Computed values

Calculations on BiCa2MgSb in Cmc2_1 with r2SCAN+rVV10 and r2SCAN yield an average ħω_LO of 20 meV.

Calculations on an Al-for-Si substitution (AlSi) in X1-LSO with r2SCAN with HSE06 band edges (remark: further charges may be stable) yield an unpaired-electron count n_unp at a net charge of 0 of 1 and an unpaired-electron count n_unp at a net charge of -1 of 0.00.

With r²SCAN, we obtain for Ni2PtSc6 in Immm a mean net atomic charge of Sc from Bader analysis of 1.17 e, a mean net atomic charge of Ni from Bader analysis of -1.96 e and a mean net atomic charge of Pt from Bader analysis of -3.13 e.

Calculations on La2O5Se in Pc with r²SCAN yield a powder d_eff of 0.67 pm/V, a maximum SHG coefficient d for parallel pump and harmonic polarizations of 0.94 pm/V and a Miller's ratio of 0.035 pm/V.

With r2SCAN0, we obtain for 6H-perovskite Ba3MgO9Sb2 a length of lattice vector a of 5.825 Å and a lattice constant c of 14.351 Å. Measurements on it find a = 5.844, c = 14.409 Å (diffraction).

Calculations on Be2Pd3Sr in P6/mmm with r²SCAN yield a Drude plasma energy ħΩ_p of 5.11 eV, a root-mean-square Fermi velocity of 7.44 ×10⁵ m/s, a bulk resistivity × electron mean free path of 15.0 ×10⁻¹⁶ Ω m², a lowest free-carrier plasma energy of 3.76 eV, a plasma frequency along the direction where it is highest of 7.08 eV and a ρ_0λ along the best axis of 8.55 ×10⁻¹⁶ Ω m².

With PET-MAD-S 1.6 (machine-learned potential), we obtain for PtPd2Zn in Pmmm a θ_D from elastic constants of 267.3 K.

With vdW-DF-cx, we obtain for the (001) surface of Nb2TaW8 in C2/m (20.6 Å thick layer) (remark: doubtful: it includes the strain energy of another functional's geometry) a surface energy per unit area of 4.1 J/m^2.

With r2SCAN with HSE06 band edges, we obtain for a P-for-Si substitution (PSi) in La2O9SiTi2 in C2/m (optimal growth conditions for forming the defect) (remark: further charges may be stable) a defect formation energy ΔH_D,q (q = +1, E_F = E_V) of -3.45 eV.

Calculations on LiInO2 in I41/amd with r2SCAN + SOC yield a VB spin splitting of 0.00 meV, a k-linear spin-splitting coefficient of the valence band of 0.00 eV Å, a SOC-induced conduction-band spin splitting of 0.00 meV and a conduction-band spin-splitting coefficient α of 0.00 eV Å.

Calculations on HoNiSn in P-62m with r²SCAN yield an ε_2 at 3 eV excluding the intraband (Drude) term of 19 and an ε_2 at 5 eV excluding the intraband (Drude) term of 9.0.

Calculations on amorphous C53H47 at 1.506 g/cm³ with r2SCAN+rVV10 (remark: a learned potential made the glass) yield a modulus of elasticity in tension of 51.369 GPa, an average CN of 3.342, an average distance between bonded atoms of 1.459 Å, a ΔE_f of 0.070 eV per atom and a mean normal stress (positive in compression) of 2.142 GPa.

With r²SCAN, we obtain for MgInSn in P2/m an ε_2 at 0.5 eV excluding the intraband (Drude) term of 139, an ε_2 at 0.75 eV excluding the intraband (Drude) term of 81, an ε_2 at 1 eV excluding the intraband (Drude) term of 61, an ε_2 at 1.25 eV excluding the intraband (Drude) term of 36, an ε_2 at 1.5 eV excluding the intraband (Drude) term of 28 and an ε_2 at 2 eV excluding the intraband (Drude) term of 13.

With HSE06, we obtain for a Mg-for-Al substitution (MgAl) in AlCa3N3 in P2_1/c a (0/−1) level relative to the valence band maximum of 0.62 eV and a (0/−1) level's depth below the conduction band minimum of 3.02 eV.

Calculations on As4Se5 in P2_1/m with r2SCAN+D3(BJ) yield a softest optical mode frequency at q = 0 (negative if unstable) of 23.73 cm⁻¹.

Calculations on IrLa3Pt2Zn3 in P-62m with r²SCAN yield an elastic constant C11 of 113 GPa, an elastic constant C12 of 68.5 GPa, an elastic constant C13 of 78.8 GPa, an elastic constant C33 of 147 GPa and an elastic constant C44 of 38.6 GPa.

Calculations on β-arsenic telluride in R-3m with GW (G₀W₀@HSE06) yield a computed minimum direct band gap of 0.45 eV, a Z_VBM of 0.77, a quasiparticle renormalization factor Z at the CBM of 0.78, a bandgap calculated with spin–orbit coupling (SOC) of 0.32 eV and a computed minimum direct band gap with spin-orbit coupling of 0.35 eV. Measurements on As2Te3 (alpha, monoclinic, C2/m) find a band gap of 0.46 eV. Measurements on As2Te3 (amorphous) find an optical gap of 0.82 eV (298 K, Tauc extrapolation, optical absorption).

With r²SCAN, we obtain for Ga3Na3O12Te2 in Ia-3d an E_above_hull of 0.0 meV atom⁻¹, a cohesive energy of 4.27 eV per atom, a D_calc of 5.09 g/cc and a heat of formation with spin-orbit effects included of -1.747 eV per atom.

Calculations on HfNiAu in Cmcm with r²SCAN yield a Hf 5d partial density of states at the Fermi level per eV per Hf atom of 0.40, a Ni 3d partial density of states at the Fermi level per eV per Ni atom of 0.22 and an Au 5d partial density of states at the Fermi level per eV per Au atom of 0.038.

Calculations on the (110) surface of fluorite-type PtSn2 with LDA yield an E_vac − E_F of 4.7 eV.

With HSEsol, we obtain for Ca3Cr2Si3O12 in Ia-3d an elastic constant C33 of 324 GPa, an elastic constant C44 of 89.1 GPa and an elastic constant C66 of 89.1 GPa. As measured, Ca3Cr2Si3O12 (Ia-3d) has a C44 of 84 GPa (uvarovite, garnet, single crystal, 298 K).

Calculations on W diffusing interstitially in rutile germanium dioxide (triply positive, unpaired electrons: 1) with r²SCAN yield a migration energy along [0 0 1] of 2.40 eV and an activation barrier for 3D migration (upper bound) of 2.45 eV.

With r2SCAN+rVV10, we obtain for C8H7BrN4 in Pca2_1 an E_above_hull of 332 meV atom⁻¹, a cohesive energy of 4.87 eV per atom and a D_calc of 1.86 g/cc.

Calculations on beta-Al12Mg17 with r²SCAN yield an electron-phonon coupling strength of 0.30, a relative contribution of the three lowest phonon branches to λ of 12 %, a superconducting transition temperature of 0.00 K, a T_c (anisotropic) of 0.00 K, a γ (with electron-phonon mass enhancement) of 29 mJ/(K² mol of formula units) and a N(E_F) for both spins of 0.33 per eV per atom.